[optB86b-vdW] Cs2HgCl4 (space group Pnma): a-axis lattice constant = 9.894 Å, unit-cell parameter b = 7.459 Å, unit-cell parameter c = 13.152 Å [measured: a = 9.82, b = 7.607, c = 13.422 Å (orthorhombic, 300 K, powder XRD, on the paper's own axes)]
[r²SCAN] Zr2TiNb2N5 (space group I4mm), C-on-N substitution (C_{N}) (next to 2 Nb and 4 Zr), substitution level 1/25: a-axis lattice constant = 3.154 Å, unit-cell parameter c = 22.34 Å, ⟨dNN⟩ (dopant site, 6-fold coordination) = 2.210 Å, relative change in mean atomic volume = 0.348 %
[r2SCAN+rVV10] SnBiS (space group C2/m): a-axis lattice constant = 15.31 Å, unit-cell parameter b = 3.521 Å, unit-cell parameter c = 7.385 Å, density ρ = 6.597 g/cm³, mean nearest-neighbor separation = 2.609 Å, β (conventional cell) = 114.6 degrees
[RPBE] Sr4V2O4(Se2O5)(SeO3)4 (space group Fdd2) (remark: it relaxed far from the starting structure): a-axis lattice constant = 12.468 Å, unit-cell parameter b = 27.026 Å, unit-cell parameter c = 13.755 Å [measured: a = 12.158, b = 25.161, c = 12.859 Å (296 K, diffraction, on the paper's own axes)]
[HSE] Sr2(VO)3(SeO3)5 (space group Pnma): a-axis lattice constant = 17.089 Å, unit-cell parameter b = 10.682 Å, unit-cell parameter c = 9.097 Å [measured: a = 16.921, b = 10.644, c = 9.059 Å (293 K, diffraction, on the paper's own axes)]
[r²SCAN] La5Ru2Au (space group Fmmm): a-axis lattice constant = 11.16 Å, unit-cell parameter b = 11.16 Å, unit-cell parameter c = 14.14 Å
[r²SCAN] TaTiIr10 (space group Pmmm): a-axis lattice constant = 3.869 Å, unit-cell parameter b = 3.876 Å, unit-cell parameter c = 11.64 Å, density ρ = 20.46 g/cm³, mean nearest-neighbor separation = 2.710 Å
[r²SCAN] Ca2RhPt3Si4 (space group C222), Sr-on-Ca substitution (Sr_{Ca}), substitution level 1/6: a-axis lattice constant = 5.825 Å, unit-cell parameter b = 5.830 Å, unit-cell parameter c = 10.13 Å, ⟨dNN⟩ (dopant site, 16-fold coordination) = 3.230 Å, relative change in mean atomic volume = 0.942 %
[r²SCAN] RuCuAl4 (space group P4/mmm), biaxially strained by +0.75% in the (001) plane: a-axis lattice constant = 4.144 Å, unit-cell parameter c = 5.734 Å, density ρ = 4.596 g/cm³, mean nearest-neighbor separation = 2.516 Å, minimum distance from Al to its nearest neighbors = 2.514 Å, maximum distance from Al to its first-shell neighbors = 2.525 Å